1. scheelite-type SrZnF4, at 300 K: r²SCAN lattice thermal conductivity (a) 1.9 W/(m K), lattice thermal conductivity (b) 1.9 W/(m K), lattice thermal conductivity (c) 1.7 W/(m K)
2. Mg(VO)2(PO4)2 [C2/m], at 600 K: r2SCAN+U lattice thermal conductivity 3.9 W/(m K), isotopically pure lattice thermal conductivity 3.9 W/(m K), lattice thermal conductivity in 100 nm grains 3.3 W/(m K), lattice thermal diffusivity 1.3 mm²/s, isochoric heat capacity 3.06 MJ/(m³ K), heat capacity weighted anharmonic linewidth percent of frequency 3.2
3. YCoB2 [Pnma], at 600 K: r²SCAN lattice thermal conductivity 11 W/(m K), isotopically pure lattice thermal conductivity 11 W/(m K), lattice thermal conductivity in 100 nm grains 7.8 W/(m K), lattice thermal diffusivity 3.4 mm²/s, isochoric heat capacity 3.30 MJ/(m³ K), heat capacity weighted anharmonic linewidth percent of frequency 1.6
4. α-beryllium chloride, at 300 K: r2SCAN+rVV10 lattice thermal conductivity (a) 0.94 W/(m K), lattice thermal conductivity (b) 0.83 W/(m K), lattice thermal conductivity (c) 13 W/(m K)
5. CuCoGaF6 [P-31c], at 300 K: r2SCAN+U lattice thermal conductivity (a) 1.8 W/(m K), lattice thermal conductivity (b) 1.8 W/(m K), lattice thermal conductivity (c) 0.83 W/(m K)
6. DyAsSe [Pnma], at 600 K: r²SCAN (remark: metallic, and in good metals electrons carry most of the heat; the lattice part leaves out scattering by electrons, so may be too high) lattice thermal conductivity (a) 1.4 W/(m K), lattice thermal conductivity (b) 3.7 W/(m K), lattice thermal conductivity (c) 3.2 W/(m K)
7. ordered Mg0.5Cd0.5Te [P3m1], at 300 K: r2SCAN+rVV10 lattice thermal conductivity (a) 5.8 W/(m K), lattice thermal conductivity (b) 5.8 W/(m K), lattice thermal conductivity (c) 5.0 W/(m K)
8. AuCr2Se4 [Fd-3m], at 600 K: r²SCAN (remark: metallic, and in good metals electrons carry most of the heat; the lattice part leaves out scattering by electrons, so may be too high) lattice thermal conductivity 1.7 W/(m K), isotopically pure lattice thermal conductivity 1.7 W/(m K), lattice thermal conductivity in 100 nm grains 1.2 W/(m K), lattice thermal diffusivity 0.88 mm²/s, isochoric heat capacity 1.90 MJ/(m³ K), heat capacity weighted anharmonic linewidth percent of frequency 3.9
9. ordered ZrSe0.5S1.5 [Pmn2_1], at 300 K: r2SCAN+rVV10 lattice thermal conductivity 7.4 W/(m K), isotopically pure lattice thermal conductivity 7.5 W/(m K), lattice thermal conductivity in 100 nm grains 4.2 W/(m K), lattice thermal diffusivity 4.7 mm²/s, isochoric heat capacity 1.59 MJ/(m³ K), heat capacity weighted anharmonic linewidth percent of frequency 3.8
10. MgCoPdO4 [Imma], at 300 K: r2SCAN+U lattice thermal conductivity (a) 23 W/(m K), lattice thermal conductivity (b) 30 W/(m K), lattice thermal conductivity (c) 20 W/(m K)
11. ordered K2NaSb0.5As0.5 [P-6m2], at 300 K: r2SCAN+rVV10 lattice thermal conductivity (a) 1.1 W/(m K), lattice thermal conductivity (b) 1.1 W/(m K), lattice thermal conductivity (c) 0.93 W/(m K)
12. ordered Mg0.75Zn0.25V2O4 [C2], at 300 K: r2SCAN+U lattice thermal conductivity 25 W/(m K), isotopically pure lattice thermal conductivity 25 W/(m K), lattice thermal conductivity in 100 nm grains 9.6 W/(m K), lattice thermal diffusivity 8.7 mm²/s, isochoric heat capacity 2.87 MJ/(m³ K), heat capacity weighted anharmonic linewidth percent of frequency 0.81
13. La2Pt2O7 [Fd-3m], at 600 K: r²SCAN lattice thermal conductivity 5.7 W/(m K), isotopically pure lattice thermal conductivity 5.7 W/(m K), lattice thermal conductivity in 100 nm grains 3.7 W/(m K), lattice thermal diffusivity 2.0 mm²/s, isochoric heat capacity 2.91 MJ/(m³ K), heat capacity weighted anharmonic linewidth percent of frequency 3.4
14. Ba2CuTaO6 [Fm-3m], at 300 K: r²SCAN lattice thermal conductivity 7.6 W/(m K), isotopically pure lattice thermal conductivity 7.7 W/(m K), lattice thermal conductivity in 100 nm grains 5.1 W/(m K), lattice thermal diffusivity 2.9 mm²/s, isochoric heat capacity 2.61 MJ/(m³ K), heat capacity weighted anharmonic linewidth percent of frequency 1.7
15. vanadium dioxide [P-1], at 300 K: r2SCAN+U lattice thermal conductivity (a) 3.7 W/(m K), lattice thermal conductivity (b) 5.0 W/(m K), lattice thermal conductivity (c) 4.5 W/(m K) [measured: VO2 (P21/c): thermal conductivity = 3.5 W/(m K) (polycrystal, 99% dense, 295 K, laser flash)]
16. Ca5VN5 [Pbcm], at 600 K: r²SCAN lattice thermal conductivity 2.5 W/(m K), isotopically pure lattice thermal conductivity 2.5 W/(m K), lattice thermal conductivity in 100 nm grains 2.2 W/(m K), lattice thermal diffusivity 0.98 mm²/s, isochoric heat capacity 2.54 MJ/(m³ K), heat capacity weighted anharmonic linewidth percent of frequency 4.5
17. olivine-type lithium magnesium phosphate, at 300 K: r²SCAN lattice thermal conductivity 5.4 W/(m K), isotopically pure lattice thermal conductivity 5.5 W/(m K), lattice thermal conductivity in 100 nm grains 4.3 W/(m K), lattice thermal diffusivity 2.0 mm²/s, isochoric heat capacity 2.75 MJ/(m³ K), heat capacity weighted anharmonic linewidth percent of frequency 3.6 [measured: thermal conductivity = 7.1 W/(m K) (ceramic, sintered at 950 °C)]
18. scandium(III) sulfide [R-3], at 600 K: r²SCAN lattice thermal conductivity 2.9 W/(m K), isotopically pure lattice thermal conductivity 2.9 W/(m K), lattice thermal conductivity in 100 nm grains 2.2 W/(m K), lattice thermal diffusivity 1.6 mm²/s, isochoric heat capacity 1.85 MJ/(m³ K), heat capacity weighted anharmonic linewidth percent of frequency 3.2
19. indium monotelluride [R-3m], at 600 K: r2SCAN+rVV10 lattice thermal conductivity 2.1 W/(m K), isotopically pure lattice thermal conductivity 2.1 W/(m K), lattice thermal conductivity in 100 nm grains 1.4 W/(m K), lattice thermal diffusivity 1.8 mm²/s, isochoric heat capacity 1.15 MJ/(m³ K), heat capacity weighted anharmonic linewidth percent of frequency 3.0
20. TbCuB5O10 [Ibam], at 300 K: r²SCAN lattice thermal conductivity 5.1 W/(m K), isotopically pure lattice thermal conductivity 5.2 W/(m K), lattice thermal conductivity in 100 nm grains 4.1 W/(m K), lattice thermal diffusivity 2.2 mm²/s, isochoric heat capacity 2.38 MJ/(m³ K), heat capacity weighted anharmonic linewidth percent of frequency 1.8
21. Ca2YW2O8(AsO4) [I41/a], at 600 K: r²SCAN lattice thermal conductivity 1.5 W/(m K), isotopically pure lattice thermal conductivity 1.5 W/(m K), lattice thermal conductivity in 100 nm grains 1.4 W/(m K), lattice thermal diffusivity 0.48 mm²/s, isochoric heat capacity 3.02 MJ/(m³ K), heat capacity weighted anharmonic linewidth percent of frequency 4.9
22. AgGaGeO4 [I-4], at 600 K: r²SCAN lattice thermal conductivity (a) 1.4 W/(m K), lattice thermal conductivity (b) 1.4 W/(m K), lattice thermal conductivity (c) 1.1 W/(m K)
23. zircon-type scandium arsenate [I4_1/amd], at 600 K: r²SCAN lattice thermal conductivity (a) 4.7 W/(m K), lattice thermal conductivity (b) 4.7 W/(m K), lattice thermal conductivity (c) 5.8 W/(m K)
24. zinc-blende Ge0.5Si0.5, at 600 K: r²SCAN lattice thermal conductivity 64 W/(m K), isotopically pure lattice thermal conductivity 77 W/(m K), lattice thermal conductivity in 100 nm grains 22 W/(m K), lattice thermal diffusivity 34 mm²/s, isochoric heat capacity 1.87 MJ/(m³ K), heat capacity weighted anharmonic linewidth percent of frequency 0.43
25. ordered Mg0.2Zn0.8S [P3m1], at 300 K: r²SCAN lattice thermal conductivity (a) 23 W/(m K), lattice thermal conductivity (b) 23 W/(m K), lattice thermal conductivity (c) 13 W/(m K)
26. Zn2Al2S5 [P21], at 300 K: r²SCAN lattice thermal conductivity (a) 8.5 W/(m K), lattice thermal conductivity (b) 10 W/(m K), lattice thermal conductivity (c) 7.7 W/(m K)
27. CoV2S6 [C2/m], at 600 K: r2SCAN+rVV10 (remark: metallic, and in good metals electrons carry most of the heat; the lattice part leaves out scattering by electrons, so may be too high) lattice thermal conductivity 8.6 W/(m K), isotopically pure lattice thermal conductivity 8.6 W/(m K), lattice thermal conductivity in 100 nm grains 5.9 W/(m K), lattice thermal diffusivity 3.7 mm²/s, isochoric heat capacity 2.33 MJ/(m³ K), heat capacity weighted anharmonic linewidth percent of frequency 1.9
28. Sr2FeRhO6 [R-3], at 300 K: r2SCAN+U lattice thermal conductivity (a) 2.5 W/(m K), lattice thermal conductivity (b) 2.5 W/(m K), lattice thermal conductivity (c) 3.0 W/(m K)
29. sodium tetrathiostannate [P-42_1c], at 300 K: r²SCAN lattice thermal conductivity 1.1 W/(m K), isotopically pure lattice thermal conductivity 1.1 W/(m K), lattice thermal conductivity in 100 nm grains 0.93 W/(m K), lattice thermal diffusivity 0.66 mm²/s, isochoric heat capacity 1.63 MJ/(m³ K), heat capacity weighted anharmonic linewidth percent of frequency 4.2
30. Pt2CrSe6 [C2/m], at 600 K: r2SCAN+rVV10 (remark: metallic, and in good metals electrons carry most of the heat; the lattice part leaves out scattering by electrons, so may be too high) lattice thermal conductivity 4.3 W/(m K), isotopically pure lattice thermal conductivity 4.4 W/(m K), lattice thermal conductivity in 100 nm grains 3.4 W/(m K), lattice thermal diffusivity 2.3 mm²/s, isochoric heat capacity 1.88 MJ/(m³ K), heat capacity weighted anharmonic linewidth percent of frequency 2.1
31. Ni2VO3(PO4) [Cm], at 600 K: r2SCAN+U lattice thermal conductivity (a) 2.1 W/(m K), lattice thermal conductivity (b) 1.9 W/(m K), lattice thermal conductivity (c) 2.1 W/(m K)
32. SrThP2S8 [P4_2/mbc], at 600 K: r2SCAN+rVV10 lattice thermal conductivity 0.94 W/(m K), isotopically pure lattice thermal conductivity 0.94 W/(m K), lattice thermal conductivity in 100 nm grains 0.69 W/(m K), lattice thermal diffusivity 0.58 mm²/s, isochoric heat capacity 1.61 MJ/(m³ K), heat capacity weighted anharmonic linewidth percent of frequency 4.7